We ran DFT (LDA) on CS₂ (space group P4₂/mnm, No. 136) (under an applied pressure of 1.5 GPa) (remark: without LO-TO splitting) and found that its highest optical phonon frequency at Γ is 1524 cm-1. Experiment gives CS2 (Cmce) at ambient pressure a highest zone-centre phonon of 1530 cm⁻¹ (ATR infrared).
We ran DFT (r2SCAN) on Sr2Cu(AsO4)2 (space group C2/m) (remark: without LO-TO splitting) and found that its highest optical phonon frequency at Γ is 902 cm-1.
When LaLi₄In (space group Cmmm, No. 65) is calculated with HSE03 (remark: without LO-TO splitting), the highest optical phonon frequency at Γ is 399 cm-1.
We ran DFT (r2SCAN) on Li3Sc3Ag3Al2Ga (space group Imm2) (+1% biaxial strain in the (001) plane) (remark: without LO-TO splitting) and found that its highest optical phonon frequency at Γ is 394 cm-1.
We ran PET-OMat-S (machine-learned potential) on Co₂NiMgN (space group P4/mmm, No. 123) (remark: without LO-TO splitting) and found that its highest optical phonon frequency at Γ is 563 cm-1.
When CsNa₂As (space group Fm3̄m, No. 225) is calculated with DFT (LDA) (remark: without LO-TO splitting), the highest optical phonon frequency at Γ is 143 cm-1.
We ran PET-OMAD-S (machine-learned potential) on La₂Pd₂Si (space group Immm, No. 71) (remark: without LO-TO splitting) and found that its highest optical phonon frequency at Γ is 258 cm-1.
We ran DFT (PBEsol) on CsZn₂GaSe₄ (space group I222, No. 23) (remark: without LO-TO splitting) and found that its highest optical phonon frequency at Γ is 335 cm-1.
When AgPdAs₂O₇ (space group C2, No. 5) is calculated with DFT (r2SCAN) (remark: has imaginary modes; without LO-TO splitting), the highest optical phonon frequency at Γ is 838 cm-1.
When Mg2Zr5O12 (space group P-1) is calculated with DFT (r2SCAN) (remark: without LO-TO splitting), the highest optical phonon frequency at Γ is 756 cm-1.
When LaAuZn2Ga (space group Imm2) is calculated with PET-OMat-S (machine-learned potential) (remark: without LO-TO splitting), the highest optical phonon frequency at Γ is 214 cm-1.
We ran DFT (r2SCAN) on Bi₂GeO₅ (space group Cmc2₁, No. 36) (remark: without LO-TO splitting) and found that its highest optical phonon frequency at Γ is 855 cm-1.
We ran DFT (PBEsol) on BaMgCu (space group P4/nmm, No. 129) (fixed BaMgAu cell) (remark: without LO-TO splitting) and found that its highest optical phonon frequency at Γ is 236 cm-1.
We ran PET-OMAD-S (machine-learned potential) on A15 V₃Ni (remark: without LO-TO splitting) and found that its highest optical phonon frequency at Γ is 306 cm-1.
When NiGa2Al6 (space group P-62m) is calculated with hybrid DFT (HSE06) (remark: without LO-TO splitting), the highest optical phonon frequency at Γ is 326 cm-1.
We ran DFT (r2SCAN) on Ag₄Al (space group Immm, No. 71) (remark: without LO-TO splitting) and found that its highest optical phonon frequency at Γ is 210 cm-1.
We ran DFT (PBEsol) on BeHgZn₃Se₅ (space group Imm2, No. 44) (remark: without LO-TO splitting) and found that its highest optical phonon frequency at Γ is 492 cm-1.
We ran r2SCAN+rVV10 on LiBaSb (space group P6₃/mmc, No. 194) (remark: without LO-TO splitting) and found that its highest optical phonon frequency at Γ is 332 cm-1.
We ran PET-MAD-S 1.6 (machine-learned potential) on ordered Ge₀.₅Si₄.₅C (space group Pmm2, No. 25) (+2.4% [100] uniaxial strain) (remark: without LO-TO splitting) and found that its highest optical phonon frequency at Γ is 649 cm-1.
We ran r2SCAN+rVV10 on Li3(TeO3)(OH) (space group P21/m) (remark: without LO-TO splitting) and found that its highest optical phonon frequency at Γ is 3781 cm-1.
We ran PET-OMAD-S+D3(BJ) (machine-learned potential) on ZrPt₂SSe₅ (space group Cm, No. 8) (remark: doubtful: it relaxed to a cell whose proportions differ from the given one's by over 8%; without LO-TO splitting) and found that its highest optical phonon frequency at Γ is 329 cm-1.
We ran DFT (PBEsol) on Y3PdAg2 (space group P4/mmm) (remark: without LO-TO splitting) and found that its highest optical phonon frequency at Γ is 165 cm-1.
When CuSbSe₃ (space group Cmc2₁, No. 36) is calculated with r2SCAN+rVV10 (remark: has imaginary modes; without LO-TO splitting), the highest optical phonon frequency at Γ is 240 cm-1.
When HfGeO₄ (space group I4₁/amd, No. 141) is calculated with PET-OMAD-S (machine-learned potential) (remark: without LO-TO splitting), the highest optical phonon frequency at Γ is 889 cm-1.